Calculated properties

LiNdTiO4 (#129), 300 K; r2SCAN; phonon thermal conductivity: 5.9 W m⁻¹ K⁻¹; lattice thermal conductivity κ_l in the absence of isotopic disorder: 5.9 W m⁻¹ K⁻¹; polycrystalline lattice thermal conductivity (100 nm grain size): 4.3 W m⁻¹ K⁻¹; lattice thermal diffusivity: 2.2 mm²/s; volumetric heat capacity at constant volume: 2.65 MJ/(m³ K); mode-heat-capacity-weighted average anharmonic linewidth as a percentage of frequency: 3.3
ZnGeTeO6 (P312), at 600 K; r2SCAN; phonon thermal conductivity: 3.7 W m⁻¹ K⁻¹; lattice thermal conductivity κ_l in the absence of isotopic disorder: 3.7 W m⁻¹ K⁻¹; polycrystalline lattice thermal conductivity (100 nm grain size): 3.1 W m⁻¹ K⁻¹; lattice thermal diffusivity: 1.1 mm²/s; volumetric heat capacity at constant volume: 3.49 MJ/(m³ K); mode-heat-capacity-weighted average anharmonic linewidth as a percentage of frequency: 3.7
MgZr(BO3)2 (#148), 600 K; r2SCAN; phonon thermal conductivity: 4.6 W m⁻¹ K⁻¹; lattice thermal conductivity κ_l in the absence of isotopic disorder: 4.8 W m⁻¹ K⁻¹; polycrystalline lattice thermal conductivity (100 nm grain size): 3.8 W m⁻¹ K⁻¹; lattice thermal diffusivity: 1.3 mm²/s; volumetric heat capacity at constant volume: 3.54 MJ/(m³ K); mode-heat-capacity-weighted average anharmonic linewidth as a percentage of frequency: 2.7
silicon diselenide (#14), 600 K; r²SCAN+rVV10; phonon thermal conductivity: 1.2 W m⁻¹ K⁻¹; lattice thermal conductivity κ_l in the absence of isotopic disorder: 1.3 W m⁻¹ K⁻¹; polycrystalline lattice thermal conductivity (100 nm grain size): 1.1 W m⁻¹ K⁻¹; lattice thermal diffusivity: 0.82 mm²/s; volumetric heat capacity at constant volume: 1.51 MJ/(m³ K); mode-heat-capacity-weighted average anharmonic linewidth as a percentage of frequency: 2.4
CuMg2(AsO4)2 (#2), 300 K; r2SCAN; phonon thermal conductivity: 11 W m⁻¹ K⁻¹; lattice thermal conductivity κ_l in the absence of isotopic disorder: 11 W m⁻¹ K⁻¹; polycrystalline lattice thermal conductivity (100 nm grain size): 7.1 W m⁻¹ K⁻¹; lattice thermal diffusivity: 4.5 mm²/s; volumetric heat capacity at constant volume: 2.48 MJ/(m³ K); mode-heat-capacity-weighted average anharmonic linewidth as a percentage of frequency: 1.4
SrTiGe2O7 (#5), 300 K; r2SCAN; phonon thermal conductivity along the a axis: 3.5 W m⁻¹ K⁻¹; κ_lat (b axis): 2.7 W m⁻¹ K⁻¹; lattice part of the thermal conductivity along c: 3.9 W m⁻¹ K⁻¹
Ba3Al2P4 (Pnma), at 300 K; r²SCAN+rVV10; phonon thermal conductivity: 1.9 W m⁻¹ K⁻¹; lattice thermal conductivity κ_l in the absence of isotopic disorder: 1.9 W m⁻¹ K⁻¹; polycrystalline lattice thermal conductivity (100 nm grain size): 1.2 W m⁻¹ K⁻¹; lattice thermal diffusivity: 1.3 mm²/s; volumetric heat capacity at constant volume: 1.40 MJ/(m³ K); mode-heat-capacity-weighted average anharmonic linewidth as a percentage of frequency: 1.9
K2Cu3P4O12F4 (#14), 300 K; r2SCAN; phonon thermal conductivity along the a axis: 0.87 W m⁻¹ K⁻¹; κ_lat (b axis): 1.1 W m⁻¹ K⁻¹; lattice part of the thermal conductivity along c: 0.60 W m⁻¹ K⁻¹
Y2CoMnO6 (#14), 300 K; r²SCAN+U; phonon thermal conductivity along the a axis: 6.4 W m⁻¹ K⁻¹; κ_lat (b axis): 6.5 W m⁻¹ K⁻¹; lattice part of the thermal conductivity along c: 6.6 W m⁻¹ K⁻¹
Ag2CuMnO4 (P2/m), at 600 K; r²SCAN+U; phonon thermal conductivity along the a axis: 3.0 W m⁻¹ K⁻¹; κ_lat (b axis): 8.7 W m⁻¹ K⁻¹; lattice part of the thermal conductivity along c: 5.9 W m⁻¹ K⁻¹
MgCuAs (#129), 300 K; r2SCAN; phonon thermal conductivity along the a axis: 1.7 W m⁻¹ K⁻¹; κ_lat (b axis): 1.7 W m⁻¹ K⁻¹; lattice part of the thermal conductivity along c: 1.6 W m⁻¹ K⁻¹
yttrium borate (#63), 300 K; r2SCAN; phonon thermal conductivity along the a axis: 6.5 W m⁻¹ K⁻¹; κ_lat (b axis): 7.2 W m⁻¹ K⁻¹; lattice part of the thermal conductivity along c: 10 W m⁻¹ K⁻¹
Y5ScN6 (#12), 300 K; r2SCAN; phonon thermal conductivity: 7.7 W m⁻¹ K⁻¹; lattice thermal conductivity κ_l in the absence of isotopic disorder: 7.7 W m⁻¹ K⁻¹; polycrystalline lattice thermal conductivity (100 nm grain size): 5.3 W m⁻¹ K⁻¹; lattice thermal diffusivity: 3.2 mm²/s; volumetric heat capacity at constant volume: 2.42 MJ/(m³ K); mode-heat-capacity-weighted average anharmonic linewidth as a percentage of frequency: 3.0
tetragonal LaVO4 (I41/amd), at 600 K; r2SCAN; phonon thermal conductivity along the a axis: 3.6 W m⁻¹ K⁻¹; κ_lat (b axis): 3.6 W m⁻¹ K⁻¹; lattice part of the thermal conductivity along c: 5.0 W m⁻¹ K⁻¹
ScAlCO (R-3m), at 300 K; r2SCAN; phonon thermal conductivity along the a axis: 17 W m⁻¹ K⁻¹; κ_lat (b axis): 17 W m⁻¹ K⁻¹; lattice part of the thermal conductivity along c: 17 W m⁻¹ K⁻¹
lithium tetraborate (#110), 600 K; r2SCAN; phonon thermal conductivity along the a axis: 2.4 W m⁻¹ K⁻¹; κ_lat (b axis): 2.4 W m⁻¹ K⁻¹; lattice part of the thermal conductivity along c: 1.6 W m⁻¹ K⁻¹
Zn2SiO4 (R-3), at 600 K; r2SCAN; phonon thermal conductivity along the a axis: 2.4 W m⁻¹ K⁻¹; κ_lat (b axis): 2.4 W m⁻¹ K⁻¹; lattice part of the thermal conductivity along c: 4.0 W m⁻¹ K⁻¹
Ti3GaC2 MAX phase, 600 K; r2SCAN (remark: metallic, and in good metals electrons carry most of the heat; by r2SCAN, their part is 38 W/(m K) at 300 K; the lattice part leaves out scattering by electrons, so may be too high); phonon thermal conductivity: 8.0 W m⁻¹ K⁻¹; lattice thermal conductivity κ_l in the absence of isotopic disorder: 8.2 W m⁻¹ K⁻¹; polycrystalline lattice thermal conductivity (100 nm grain size): 5.9 W m⁻¹ K⁻¹; lattice thermal diffusivity: 2.6 mm²/s; volumetric heat capacity at constant volume: 3.06 MJ/(m³ K); mode-heat-capacity-weighted average anharmonic linewidth as a percentage of frequency: 1.9
beta-GaS (P63/mmc), at 300 K; r²SCAN+rVV10; phonon thermal conductivity: 28 W m⁻¹ K⁻¹; lattice thermal conductivity κ_l in the absence of isotopic disorder: 30 W m⁻¹ K⁻¹; polycrystalline lattice thermal conductivity (100 nm grain size): 12 W m⁻¹ K⁻¹; lattice thermal diffusivity: 16 mm²/s; volumetric heat capacity at constant volume: 1.72 MJ/(m³ K); mode-heat-capacity-weighted average anharmonic linewidth as a percentage of frequency: 0.47 [lab value: thermal conductivity = 10 W/(m K) (single crystal, in the basal plane, 295 K, steady-state heat flow)]
MnSc2S4 (#12), 300 K; r2SCAN; phonon thermal conductivity along the a axis: 2.5 W m⁻¹ K⁻¹; κ_lat (b axis): 4.6 W m⁻¹ K⁻¹; lattice part of the thermal conductivity along c: 3.3 W m⁻¹ K⁻¹
MnV3S8 (#186), 600 K; r2SCAN; phonon thermal conductivity along the a axis: 2.0 W m⁻¹ K⁻¹; κ_lat (b axis): 2.0 W m⁻¹ K⁻¹; lattice part of the thermal conductivity along c: 2.0 W m⁻¹ K⁻¹
Ir3Sn7 (#229), 300 K; r2SCAN (remark: metallic, and in good metals electrons carry most of the heat; the lattice part leaves out scattering by electrons, so may be too high); phonon thermal conductivity: 4.0 W m⁻¹ K⁻¹; lattice thermal conductivity κ_l in the absence of isotopic disorder: 4.1 W m⁻¹ K⁻¹; polycrystalline lattice thermal conductivity (100 nm grain size): 2.7 W m⁻¹ K⁻¹; lattice thermal diffusivity: 2.1 mm²/s; volumetric heat capacity at constant volume: 1.91 MJ/(m³ K); mode-heat-capacity-weighted average anharmonic linewidth as a percentage of frequency: 1.2
CuAu-ordered Ga0.5Al0.5As (#115), 600 K; r2SCAN; phonon thermal conductivity along the a axis: 20 W m⁻¹ K⁻¹; κ_lat (b axis): 20 W m⁻¹ K⁻¹; lattice part of the thermal conductivity along c: 17 W m⁻¹ K⁻¹
La3YS6 (#148), 600 K; r²SCAN+rVV10; phonon thermal conductivity along the a axis: 2.0 W m⁻¹ K⁻¹; κ_lat (b axis): 2.0 W m⁻¹ K⁻¹; lattice part of the thermal conductivity along c: 1.6 W m⁻¹ K⁻¹
SrCaAl4O8 (#44), 600 K; r2SCAN; phonon thermal conductivity along the a axis: 2.2 W m⁻¹ K⁻¹; κ_lat (b axis): 2.3 W m⁻¹ K⁻¹; lattice part of the thermal conductivity along c: 2.2 W m⁻¹ K⁻¹
ZnV3O8 (Iba2), at 600 K; r²SCAN+U; phonon thermal conductivity: 1.5 W m⁻¹ K⁻¹; lattice thermal conductivity κ_l in the absence of isotopic disorder: 1.5 W m⁻¹ K⁻¹; polycrystalline lattice thermal conductivity (100 nm grain size): 1.4 W m⁻¹ K⁻¹; lattice thermal diffusivity: 0.49 mm²/s; volumetric heat capacity at constant volume: 3.04 MJ/(m³ K); mode-heat-capacity-weighted average anharmonic linewidth as a percentage of frequency: 6.0
La3CuSnSe7 (P63), at 600 K; r²SCAN+rVV10; phonon thermal conductivity along the a axis: 0.71 W m⁻¹ K⁻¹; κ_lat (b axis): 0.71 W m⁻¹ K⁻¹; lattice part of the thermal conductivity along c: 0.73 W m⁻¹ K⁻¹
SmPS4 (#142), 300 K; r2SCAN; phonon thermal conductivity: 2.0 W m⁻¹ K⁻¹; lattice thermal conductivity κ_l in the absence of isotopic disorder: 2.0 W m⁻¹ K⁻¹; polycrystalline lattice thermal conductivity (100 nm grain size): 1.2 W m⁻¹ K⁻¹; lattice thermal diffusivity: 1.3 mm²/s; volumetric heat capacity at constant volume: 1.51 MJ/(m³ K); mode-heat-capacity-weighted average anharmonic linewidth as a percentage of frequency: 2.7
YAgO2 (#194), 300 K; r2SCAN; phonon thermal conductivity: 19 W m⁻¹ K⁻¹; lattice thermal conductivity κ_l in the absence of isotopic disorder: 19 W m⁻¹ K⁻¹; polycrystalline lattice thermal conductivity (100 nm grain size): 10 W m⁻¹ K⁻¹; lattice thermal diffusivity: 9.2 mm²/s; volumetric heat capacity at constant volume: 2.09 MJ/(m³ K); mode-heat-capacity-weighted average anharmonic linewidth as a percentage of frequency: 1.5
NiBSe3 (#12), 600 K; r²SCAN+rVV10; phonon thermal conductivity along the a axis: 25 W m⁻¹ K⁻¹; κ_lat (b axis): 22 W m⁻¹ K⁻¹; lattice part of the thermal conductivity along c: 3.4 W m⁻¹ K⁻¹
Cu2MgSiTe4 (#121), 300 K; r²SCAN+rVV10; phonon thermal conductivity: 6.1 W m⁻¹ K⁻¹; lattice thermal conductivity κ_l in the absence of isotopic disorder: 6.2 W m⁻¹ K⁻¹; polycrystalline lattice thermal conductivity (100 nm grain size): 2.9 W m⁻¹ K⁻¹; lattice thermal diffusivity: 4.3 mm²/s; volumetric heat capacity at constant volume: 1.42 MJ/(m³ K); mode-heat-capacity-weighted average anharmonic linewidth as a percentage of frequency: 1.3
Ca2MnTaO6 (#11), 300 K; r²SCAN+U; phonon thermal conductivity along the a axis: 4.5 W m⁻¹ K⁻¹; κ_lat (b axis): 5.6 W m⁻¹ K⁻¹; lattice part of the thermal conductivity along c: 4.2 W m⁻¹ K⁻¹